Compound; Space group; Case; experimental value; Functional; Remark; Result
CuBa2Si2O7; #113; absolute temperature 300 K; -; DFT (r2SCAN); -; "frequency ω at which the normalized cumulative κL of 100 nm grains reaches 50% 49 cm^-1; frequency ω at which the normalized cumulative κL of 100 nm grains reaches 90% 246 cm^-1"
Zn2TaN3 (zinc tantalum nitride); #36; absolute temperature 600 K; -; DFT (r2SCAN); -; "50% quantile of the κL-weighted phonon frequency distribution 61 cm^-1; 90% quantile of the κL-weighted phonon frequency distribution 146 cm^-1"
Al2GaBP4; #160; biaxial ε∥ = +2.4%, (0001) plane; -; DFT (r2SCAN); -; cell volume per atom 19.0 A^3/atom
Sc3Zn3C; Fd-3m; -; -; DFT (r2SCAN); -; "colour parameter L* 75; a* (CIELAB colour) 4; CIE b* 3; C*ab 5"
amorphous Hf56Al35La9 oxide; -; -; -; r2SCAN+rVV10; a learned potential made the glass; "ρ 7.291 g/cm3; modulus of elasticity in tension 136.314 GPa; average coordination number of the cations 5.826; bond length averaged over all bonds 2.069 Å; formation energy E_f -3.578 eV/atom"
amorphous Ta95W5 oxide; -; -; -; DFT (r2SCAN); a learned potential made the glass; zero-frequency dielectric constant 20.143
CuFe5O8; F-43m; -; -; r2SCAN+U; -; "rms vibrational amplitude of copper along a single axis at T = 0 K 0.046 Å; rms vibrational amplitude of iron along a single axis at T = 0 K 0.040 Å; rms vibrational amplitude of oxygen along a single axis at T = 0 K 0.053 Å"
Ba2GeS3F2; #62; -; -; DFT (r2SCAN); -; "modulus of the germanium nuclear quadrupole coupling e²Qq/h 47.6 MHz; maximum germanium nuclear quadrupole resonance (NQR) frequency 7.88 MHz; electric field gradient (EFG) Vzz at fluorine nuclei -0.44 ×10²¹ V/m²; electric field gradient asymmetry η at the fluorine nucleus 0.33"
BaCa6V4O17 (barium calcium vanadium oxide); #166; mobile electrons; -; r2SCAN + SOC; The electrons are so heavy that they may hop rather than move in bands, which the calculation assumes; "600 K Seebeck coefficient when doped to 1e+18 carriers per cubic centimeter -846 uV/K; 600 K Seebeck coefficient when doped to 1e+19 carriers per cubic centimeter -647 uV/K; 600 K Seebeck coefficient when doped to 1e+20 carriers per cubic centimeter -448 uV/K; 600 K Seebeck coefficient when doped to 1e+21 carriers per cubic centimeter -247 uV/K"
La4SbAs2P; #10; -; -; r2SCAN+rVV10; -; "R(450 nm) 36 %; R(550 nm) 31 %; R(633 nm) 34 %; R(650 nm) 34 %"
Cu6MgS6 (copper magnesium sulfide); #166; -; -; DFT (r2SCAN); -; "spectral position of the reflectivity minimum 710 nm; dip reflectance 8 %"
Bi4MnS7; C2/m; (010) surface, ending in Bi4MnS7 over Bi4MnS7; -; DFT (r2SCAN); -; directionally averaged tensile surface stress 0.2 N/m
Ca2Rh3O8; C2/m; (31-1) surface, ending in 2 O over Rh; -; DFT (r2SCAN); -; on-site magnetic moment μ of the outermost Rh atoms 0.58 μB
SrCoP2O8; #12; -; -; r2SCAN + SOC; -; "Co orbital moment for magnetization along [1 0 −3] 0.037 μB; orbital moment μL of Co for b-axis magnetisation 0.007 μB"
KSbS2; C2/c; -1.5% uniaxial strain along [010]; unstrained KSbS2 (C2/c): thermal conductivity = 1.58 W/(m K) (300 K); DFT (r2SCAN); -; "lowest ω_opt(Γ) (< 0 if imaginary) 51.00 cm^-1; average κL at 300 K 1.460 W m-1 K-1; isotropic average of the lattice thermal conductivity tensor at 300 K in the absence of isotopic disorder 1.465 W m-1 K-1"
Ta5Mo4Co intermetallic; #123; -; -; DFT (r2SCAN); -; "magnitude of the spin contribution to the cobalt magnetic moment in the presence of SOC 1.54 μB; net spin magnetic moment including spin–orbit interaction 1.06 μB per formula unit"